DFT results

Co5Zn (P-62m) / r2SCAN / formation energy relative to the convex hull 63 meV per atom / atomisation energy per atom 4.14 eV/atom / density of states at the Fermi energy 0.61 per eV per atom / Sommerfeld parameter γ from the bare DOS at E_F 8.64 mJ/(mol K²) / mass density 9.04 g cm⁻³
amorphous Hf0.4Zr0.4Ba0.2O1.8 / r²SCAN+rVV10 (remark: a learned potential made the glass) / phonon contribution to the entropy at 300 K 2.62 k_B per atom / ZPE 63.2 meV per atom
Cu2GaLaSn (P4/nmm) / r2SCAN / formation energy relative to the convex hull 0.0 meV per atom / atomisation energy per atom 4.07 eV/atom / density of states at the Fermi energy 0.39 per eV per atom / Sommerfeld parameter γ from the bare DOS at E_F 4.65 mJ/(mol K²) / mass density 7.60 g cm⁻³ / heat of formation with spin-orbit effects included -0.510 eV/atom
F8In2Ta (P-1) / r²SCAN+rVV10 / formation energy relative to the convex hull 72 meV per atom / atomisation energy per atom 4.79 eV/atom / density of states at the Fermi energy 0.15 per eV per atom / Sommerfeld parameter γ from the bare DOS at E_F 4.0 mJ/(mol K²) / mass density 5.41 g cm⁻³ / heat of formation with spin-orbit effects included -2.899 eV/atom
TaNiCo4 (F-43m) / PBEsol+DMFT / electronic specific heat coefficient 70.44 mJ/(mol K²)
TiRhIrZn (F-43m) / r2SCAN / formation energy relative to the convex hull 0.0 meV per atom / atomisation energy per atom 5.51 eV/atom / density of states at the Fermi energy 0.09 per eV per atom / Sommerfeld parameter γ from the bare DOS at E_F 0.88 mJ/(mol K²) / mass density 12.16 g cm⁻³ / heat of formation with spin-orbit effects included -0.824 eV/atom
C2Sb3Sc7 (Cmmm) / r2SCAN / formation energy relative to the convex hull 56 meV per atom / atomisation energy per atom 5.15 eV/atom / density of states at the Fermi energy 0.44 per eV per atom / Sommerfeld parameter γ from the bare DOS at E_F 12.5 mJ/(mol K²) / mass density 5.00 g cm⁻³ / heat of formation with spin-orbit effects included -0.895 eV/atom
NaAg2OsCl8 (P2/m) / r²SCAN+rVV10 / formation energy relative to the convex hull 40 meV per atom / atomisation energy per atom 3.11 eV/atom / density of states at the Fermi energy 0.20 per eV per atom / Sommerfeld parameter γ from the bare DOS at E_F 5.6 mJ/(mol K²) / mass density 4.18 g cm⁻³ / heat of formation with spin-orbit effects included -0.902 eV/atom
Heusler Co2NbAl (Fm-3m) / r²SCAN, harmonic, at constant volume / harmonic heat capacity at 298 K by r2SCAN 89.6 J/(mol K)
AgAu4SiZn2 (R-3m) / r2SCAN / formation energy relative to the convex hull 103 meV per atom / atomisation energy per atom 3.07 eV/atom / density of states at the Fermi energy 0.26 per eV per atom / Sommerfeld parameter γ from the bare DOS at E_F 4.88 mJ/(mol K²) / mass density 12.96 g cm⁻³ / heat of formation with spin-orbit effects included -0.054 eV/atom
amorphous Ge20Te58S22 / r²SCAN+rVV10 (remark: a learned potential made the glass) / phonon contribution to the entropy at 300 K 5.22 k_B per atom / ZPE 26.1 meV per atom
L12 Ni3Sn / PBEsol+DMFT / electronic specific heat coefficient 9.140 mJ/(mol K²); vs experimental value: Ni3Sn (P63/mmc): Sommerfeld coefficient = 9 mJ/(mol K²) (from the heat capacity, on a polycrystal)
NiPd5Sc2 (Pbam) / r2SCAN / formation energy relative to the convex hull 14 meV per atom / atomisation energy per atom 4.93 eV/atom / density of states at the Fermi energy 0.52 per eV per atom / Sommerfeld parameter γ from the bare DOS at E_F 9.76 mJ/(mol K²) / mass density 9.30 g cm⁻³
Al2O6SrTe (C2/c) / r2SCAN / vib. entropy (50 K) 13 J/(mol K) / vib. entropy (100 K) 47 J/(mol K) / vib. entropy (200 K) 121 J/(mol K) / vib. entropy (298 K) 186 J/(mol K) / vib. entropy (600 K) 331 J/(mol K) / vib. entropy (1000 K) 450 J/(mol K)
Ge16Mg31Tl (I-43m), element: Tl / a learned potential, harmonic, on a structure that the potential relaxed and DFT didn't / upper edge divided by lower edge of the lowest-frequency gap in the phonon spectrum computed with a machine-learning force field (1 without a gap) 1 / vibrational zero-point energy calculated with a machine learning force field 35.0 meV per atom / vibrational contribution to the entropy at T = 298 K (ML potential) 1445 J/(mol K) / thallium phonon band centre from a machine-learned interatomic potential 71 cm⁻¹ / rms displacement of Tl along one axis at 298 K from a machine-learned potential 0.101 angstrom
Co4Ni (Immm), -1.6% biaxial strain in the (100) plane / PBEsol+DMFT / electronic specific heat coefficient 70.45 mJ/(mol K²)
BPtTa (Cmcm) / r2SCAN / formation energy relative to the convex hull 2 meV per atom / atomisation energy per atom 7.39 eV/atom / density of states at the Fermi energy 0.29 per eV per atom / Sommerfeld parameter γ from the bare DOS at E_F 2.04 mJ/(mol K²) / mass density 17.02 g cm⁻³ / heat of formation with spin-orbit effects included -0.774 eV/atom
As3Ca2Zn2 (C2/m) / r2SCAN / vib. entropy (50 K) 25.2 J/(mol K) / vib. entropy (100 K) 86.1 J/(mol K) / vib. entropy (200 K) 183.4 J/(mol K) / vib. entropy (298 K) 248.5 J/(mol K) / vib. entropy (600 K) 367.5 J/(mol K) / vib. entropy (1000 K) 455.7 J/(mol K)
WMoRh2 (P4/mmm) / r2SCAN / lowest optical phonon frequency at Γ (imaginary shown as negative) 124.8 cm⁻¹ / α_V/3 (300 K) 6.977 ppm/°C / basal-plane linear expansion coefficient α_⊥ at 300 K 5.813 ppm/°C / c-axis coefficient of thermal expansion (CTE) at 300 K 9.304 ppm/°C / Grüneisen coefficient at a temperature of 300 K 2.328 / heat capacity at 300 K under constant pressure 97.28 J/(mol K)
VRu4Ge3 (I4/mmm) / PBEsol+DMFT / electronic specific heat coefficient 21.552 mJ/(mol K²)
AuCaSi3Y (Fmmm) / r2SCAN / formation energy relative to the convex hull 5 meV per atom / atomisation energy per atom 4.70 eV/atom / density of states at the Fermi energy 0.38 per eV per atom / Sommerfeld parameter γ from the bare DOS at E_F 5.34 mJ/(mol K²) / mass density 5.58 g cm⁻³ / heat of formation with spin-orbit effects included -0.778 eV/atom
La3Rh2Pd2Ge4 (Immm) / r2SCAN / formation energy relative to the convex hull 0.0 meV per atom / atomisation energy per atom 5.23 eV/atom / density of states at the Fermi energy 0.59 per eV per atom / Sommerfeld parameter γ from the bare DOS at E_F 15.2 mJ/(mol K²) / mass density 8.15 g cm⁻³
FeSi-type OsSi (P213) / r²SCAN, quasi-harmonic to first order, at constant pressure, with the electrons' part, if any / C_P (r²SCAN, T = 300 K) 43.2 J/(mol K)
FePZr (P-62m) / r2SCAN / formation energy relative to the convex hull 22 meV per atom / atomisation energy per atom 5.60 eV/atom / density of states at the Fermi energy 0.33 per eV per atom / Sommerfeld parameter γ from the bare DOS at E_F 2.37 mJ/(mol K²) / mass density 6.80 g cm⁻³
RbKH (R-3m) / r²SCAN+rVV10 / formation energy relative to the convex hull 66 meV per atom / atomisation energy per atom 1.50 eV/atom / density of states at the Fermi energy 0.27 per eV per atom / Sommerfeld parameter γ from the bare DOS at E_F 1.95 mJ/(mol K²) / mass density 1.73 g cm⁻³
YCo2B2 (I4/mmm) / PBEsol+DMFT / electronic specific heat coefficient 4.110 mJ/(mol K²)
AsPt4Sb3Sr2 (P-4m2) / r2SCAN / formation energy relative to the convex hull 26 meV per atom / atomisation energy per atom 4.53 eV/atom / density of states at the Fermi energy 0.47 per eV per atom / Sommerfeld parameter γ from the bare DOS at E_F 11.1 mJ/(mol K²) / mass density 10.25 g cm⁻³ / heat of formation with spin-orbit effects included -0.818 eV/atom
NScTi2 (R-3m) / PBEsol+DMFT / electronic specific heat coefficient 11.696 mJ/(mol K²)
amorphous Si-H (38 at.% H, balance Si, density 1.868 g/cm³) / r²SCAN+rVV10 (remark: a learned potential made the glass) / phonon contribution to the entropy at 300 K 1.88 k_B per atom / ZPE 116 meV per atom
Au4InLa (F-43m) / r2SCAN / formation energy relative to the convex hull 106 meV per atom / atomisation energy per atom 3.86 eV/atom / density of states at the Fermi energy 0.14 per eV per atom / Sommerfeld parameter γ from the bare DOS at E_F 1.98 mJ/(mol K²) / mass density 13.57 g cm⁻³ / heat of formation with spin-orbit effects included -0.531 eV/atom
Ag2AlLaMg (I-4m2) / r2SCAN / formation energy relative to the convex hull 77 meV per atom / atomisation energy per atom 3.27 eV/atom / density of states at the Fermi energy 0.83 per eV per atom / Sommerfeld parameter γ from the bare DOS at E_F 9.80 mJ/(mol K²) / mass density 5.95 g cm⁻³
amorphous Si0.69La0.21Al0.1O1.845 / r²SCAN+rVV10 (remark: a learned potential made the glass) / phonon contribution to the entropy at 300 K 1.98 k_B per atom / ZPE 93.2 meV per atom